DFT results

Measurements on AlSb (F-43m) find a static permittivity of 12.04. DFT-r2SCAN gives zinc blende aluminum antimonide an isotropic average of the static dielectric tensor of 11.4, an average polar phonon energy of 42 meV and an average phonon energy of 25 meV.
DFT-r2SCAN gives IrYSr₃O₆ (R-3c) an isotropic average of the static dielectric tensor of 13.3, an average polar phonon energy of 50 meV and an average phonon energy of 36 meV.
As measured, MgAl2O4 (Fd-3m) has a static permittivity of 8.6 (spinel, at 1 MHz). DFT-r2SCAN gives magnesium aluminum oxide spinel an isotropic average of the static dielectric tensor of 7.8, an average polar phonon energy of 101 meV and an average phonon energy of 59 meV.